Measurements on TaS2 (2H, P63/mmc) find a highest zone-centre phonon of 404 cm⁻¹ (single crystal, 300 K, Raman spectroscopy).
Task: estimate the r2SCAN+rVV10 result for 1T-TaS2 (remark: has imaginary modes; without LO-TO splitting).
Answer: highest zone-center phonon frequency 380 cm-1

Task: estimate the hybrid DFT (HSE06) result for LaZnFe2O6 (Pm, no. 6).
Answer: theoretical least direct gap 1.23 eV